AM05+SOC predicts that Ra₄AsP₃H₄ (#160) has a calculated band gap of 0.84 eV. DFT-r2SCAN gives LaZrPt (Pnma) a calculated band gap of 0.00 eV. DFT-HSE06 predicts that calcite CaCO3 (R-3c) has a calculated band gap of 7.16 eV. DFT-HSE06 gives Hg₂Cd₄S₂Te₃Se (#8) (in the unit cell of Hg₂Zn₄S₂Te₃Se) (remark: doubtful: a control may not isolate what it is meant to, or may not be quite as described) a calculated band gap of 0.47 eV. mBEEF gives SbSe₂ (#205) a calculated band gap of 0.00 eV. DFT-r2SCAN gives YTaN₂O (#42) a calculated band gap of 1.72 eV. Measurements on YTaN2O (alloy, Pnma) find a band gap of 2.1 eV (diffuse reflectance). OFR2 predicts that zinc-blende BeS (F-43m) has a calculated band gap of 3.26 eV. In the lab, it shows a band gap of 5.5 eV. rVV10 predicts that SnSiSSe₃ (#156) has a calculated band gap of 0.30 eV. DFT-r2SCAN gives Nb₂Be (#140) a calculated band gap of 0.00 eV. DFT-HSE06 gives Ca₂SSe (#123) (biaxial ε∥ = -1.5%, (001) plane) a calculated band gap of 3.14 eV. DFT-r2SCAN predicts that Sc3NiRu2In3 (P-62m) has a calculated band gap of 0.00 eV. DFT-HSE06 predicts that vacancy-ordered double perovskite rubidium hexachlorozirconate (#225) has a calculated band gap of 4.84 eV. HISS gives B₄N₂PAs (#156) (remark: doubtful) a calculated band gap of 0.68 eV. r2SCAN+rVV10 predicts that NaInTe₂ (#140) has a calculated band gap of 0.96 eV. G0W0 from r2SCAN, plus r2SCAN's shift by spin-orbit coupling gives alpha-cadmium phosphide (#137) (single point on the r2SCAN geometry) a calculated band gap of 0.44 eV. Experimentally, Cd3P2 (P42/nmc) has a band gap of 0.56 eV (tetragonal, low temperature, from Kane-model analysis, optical measurements). DFT-r2SCAN predicts that lutetium pyrosilicate (#96) has a calculated band gap of 5.88 eV. In the lab, Lu2Si2O7 (C2/m) shows an optical gap of 7.15 eV (10 K, exciton peak in synchrotron VUV luminescence excitation).